First-principles data

Calculations on Pd₂PtYb in P4/mmm with SCAN+rVV10 yield a cell volume per atom of 16 A^3/atom.

Calculations on PdSn in P6₃/mmc with r²SCAN yield a cell volume per atom of 20 A^3/atom. In the lab, PdSn (Pnma) shows a volume of 18.74 Å³/atom (diffraction).